Calculated properties

We ran SG4 on monoclinic Zn4Ru2Y3 [C2/m] and found that its atomic volume is 18.6 A^3/atom.
We ran DFT (r2SCAN) on MnPd2 [Pnma] and found that its atomic volume is 14.8 A^3/atom.
We ran DFT (r2SCAN) on LiAlI4 [I-4] and found that its atomic volume is 41.4 A^3/atom.
We ran DFT-PBEsol on orthorhombic Al2Ga2PAs3 [Fmm2] ((001)-plane biaxial strain: -0.75%) and found that its atomic volume is 21.9 A^3/atom.
When η-Co3W3C is calculated with DFT (r2SCAN), the atomic volume is 12.0 A^3/atom.
When ZrMnRu4Ga4 [P4/mmm] is calculated with DFT (r2SCAN), the atomic volume is 14.5 A^3/atom.
We ran mBEEF on cubic Ni2Zr [Fd-3m] and found that its atomic volume is 13.6 A^3/atom. In experiments on it, the volume is 13.84 Å³/atom (diffraction).
When cubic Ir2HfSc [Fm-3m] is calculated with AM05+SOC, the atomic volume is 16.6 A^3/atom.
When BaLuTe2F [P4/mmm] is calculated with PET-MAD-S 1.6 (machine-learned potential), the atomic volume is 30.5 A^3/atom.
When L12 TiPd3 [Pm-3m] (+3% uniaxial strain along [111]) is calculated with CHGNet 0.3.0 (machine-learned potential), the atomic volume is 15.4 A^3/atom. In the lab, unstrained TiPd3 (Pm-3m) shows a volume of 13.94 Å³/atom (diffraction).
When MnNi15Zn4 [P4/mmm] is calculated with DFT (r2SCAN), the atomic volume is 11.0 A^3/atom.
When monoclinic Al4La4SeS [C2/m] is calculated with SevenNet-l3i5 (machine-learned potential), the atomic volume is 26.3 A^3/atom.